DFT results

r2SCAN+U run on Tl4CaMn3F12 in No. 229 finished: spacing between the uppermost valence band and the next one of like spin = 0.00 eV
HSE06 + SOC run on Sc2O2Se in No. 194, CB electrons finished: thermoelectric power (TEP) at 900 K with doping of 1e+18 per cubic centimetre = -656 μV/K, thermoelectric power (TEP) at 900 K with doping of 1e+19 per cubic centimetre = -458 μV/K, thermoelectric power (TEP) at 900 K with doping of 1e+20 per cubic centimetre = -264 μV/K, thermoelectric power (TEP) at 900 K with doping of 1e+21 per cubic centimetre = -99 μV/K
PBEsol run on KLi2Sb in R3m finished: lowest q = 0 optical phonon frequency ν_opt (minus sign if imaginary) = 58.84 cm-1
r2SCAN+rVV10 run on Th3BiSb3 in R3c, (02-21) surface finished: surface energy = 1.11 J/m2
r2SCAN run on titanite-type CaSi2O5 in C2/c, at 300 K finished: frequency at 50% cumulative lattice thermal conductivity = 94 cm-1, frequency at 90% cumulative lattice thermal conductivity = 318 cm-1
HSE06 + SOC run on Au4SnP10 in No. 160, CB electrons finished: thermoelectric power (TEP) at 900 K with doping of 1e+18 per cubic centimetre = -14 μV/K, thermoelectric power (TEP) at 900 K with doping of 1e+19 per cubic centimetre = -21 μV/K, thermoelectric power (TEP) at 900 K with doping of 1e+20 per cubic centimetre = -70 μV/K
rVV10 run on C3H6MoN2O6 in P21/m, at 1.5 GPa finished: atomic volume = 9.9 Å^3/atom [experiment: C3H6MoN2O6 (P21/m) at ambient pressure: volume = 10.82 Å³/atom (173 K, diffraction)]
r2SCAN+U run on Co3OF5 in No. 8 finished: formation energy relative to the convex hull = 46 meV atom⁻¹, density = 4.71 g/cm^3